{"formula": "Rb₂AsS₃", "sg": "C2/m", "xc": "DFT (r2SCAN)", "average volume per atom [Å³ per atom]": 34.6}
{"formula": "V₄Mo", "sg": "R3̄m", "case": "8 GPa", "xc": "TM", "average volume per atom [Å³ per atom]": 13.2}
{"formula": "RbGe4Nb16Te16", "sg": "C2/m", "xc": "r2SCAN+rVV10", "average volume per atom [Å³ per atom]": 27.3}
{"formula": "stage-1 LiC₆", "xc": "DFT (r2SCAN)", "average volume per atom [Å³ per atom]": 8.4}
{"formula": "KN₂", "sg": "C2/m", "xc": "DFT (r2SCAN)", "average volume per atom [Å³ per atom]": 18.5}
{"formula": "CsReCl₆", "sg": "R3̄", "xc": "DFT (PBEsol)", "average volume per atom [Å³ per atom]": 27.6}
{"formula": "In3PAs2", "sg": "P3m1", "xc": "rMS-RPBEl", "average volume per atom [Å³ per atom]": 28.2}
{"formula": "La2Co2Zn", "sg": "C2/c", "xc": "DFT (r2SCAN)", "average volume per atom [Å³ per atom]": 20.3}
{"formula": "La₂Pd₂Zn₃", "sg": "C2/m", "xc": "DFT (r2SCAN)", "average volume per atom [Å³ per atom]": 20.8}
{"formula": "eta-AuSn₄", "sg": "Ccce", "case": "-0.8% [100] uniaxial strain", "xc": "r2SCAN+SOC", "average volume per atom [Å³ per atom]": 25.3, "measured": "unstrained AuSn4 (Aea2): volume = 24.84 Å³/atom (diffraction)"}
{"formula": "RbAgTe", "sg": "P63/mmc", "xc": "r2SCAN+rVV10", "average volume per atom [Å³ per atom]": 33.4}
{"formula": "ZrNbTa₂SiGe", "sg": "Imm2", "xc": "MACE-MPA-0 (machine-learned potential)", "average volume per atom [Å³ per atom]": 17.8}
{"formula": "Ga3AlN4", "sg": "R3m", "case": "+0.8% uniaxial strain along [11-20]", "xc": "DFT (r2SCAN)", "average volume per atom [Å³ per atom]": 11.2}
{"formula": "Sc₆Ni₇Zn₁₆", "sg": "Fm3̄m", "xc": "DFT (r2SCAN)", "average volume per atom [Å³ per atom]": 14.5}
{"formula": "RbTl2NbSe4", "sg": "I-42m", "case": "at 3 GPa", "xc": "TM", "average volume per atom [Å³ per atom]": 28.0}
{"formula": "Y₂CoSn₆", "sg": "Cmmm", "xc": "DFT (r2SCAN)", "average volume per atom [Å³ per atom]": 24.1}
{"formula": "CaMgS₂", "sg": "R3̄m", "xc": "PET-OMAD-S (machine-learned potential)", "average volume per atom [Å³ per atom]": 19.7}
{"formula": "MgTiO₃", "sg": "P4mm", "xc": "rev-vdW-DF2", "average volume per atom [Å³ per atom]": 12.5, "measured": "MgTiO3 (R-3): volume = 10.25 Å³/atom (diffraction)"}
{"formula": "ordered Sr₂.₅Ca₀.₅Ag", "sg": "Immm", "xc": "DFT (r2SCAN)", "average volume per atom [Å³ per atom]": 43.2}
{"formula": "Au₄CuSn₃", "sg": "Pmm2", "xc": "DFT-LDA", "remark": "doubtful: it relaxed to a cell whose proportions differ from the given one's by over 8%", "average volume per atom [Å³ per atom]": 20.3}
{"formula": "AuAs₂", "sg": "Pnnm", "xc": "DFT (r2SCAN)", "average volume per atom [Å³ per atom]": 21.0}
{"formula": "ordered Cs₁.₅Na₀.₅NpTe₃", "sg": "C2/m", "xc": "r2SCAN+rVV10", "average volume per atom [Å³ per atom]": 40.1}
{"formula": "La₃ScBiSb₃", "sg": "Amm2", "xc": "DFT (PBEsol)", "average volume per atom [Å³ per atom]": 31.7}
{"formula": "C₁₀H₁₃NO", "sg": "P1", "xc": "r2SCAN+rVV10", "average volume per atom [Å³ per atom]": 8.6}
{"formula": "Pb2Be4S3Se3", "sg": "P3m1", "xc": "PET-MAD-S 1.6 (machine-learned potential)", "average volume per atom [Å³ per atom]": 21.2}
{"formula": "La₃AuGa₂", "sg": "P4/mmm", "case": "under biaxial strain of -2.25% in the (001) plane", "xc": "DFT (PBEsol)", "average volume per atom [Å³ per atom]": 25.4}
{"formula": "TaCu₂", "sg": "P6/mmm", "xc": "DFT (r2SCAN)", "average volume per atom [Å³ per atom]": 13.5}
{"formula": "YTiAu₂Ge₂", "sg": "P3m1", "xc": "AM05", "remark": "doubtful", "average volume per atom [Å³ per atom]": 18.3}
{"formula": "Na₂InMoF₈", "sg": "Cmmm", "xc": "r2SCAN+U", "average volume per atom [Å³ per atom]": 14.2}
{"formula": "MnSn₂", "sg": "I4/mcm", "case": "under biaxial strain of -1.2% in the (110) plane", "xc": "PET-OMat-S (machine-learned potential)", "average volume per atom [Å³ per atom]": 19.0, "measured": "unstrained MnSn2 (I4/mcm): volume = 20.13 Å³/atom (diffraction)"}
{"formula": "YSc₃Cu₄Si₄", "sg": "C2/m", "xc": "BEEF-vdW", "average volume per atom [Å³ per atom]": 16.7}
{"formula": "ScMnPd₂", "sg": "P4/mmm", "xc": "DFT (r2SCAN)", "average volume per atom [Å³ per atom]": 16.1}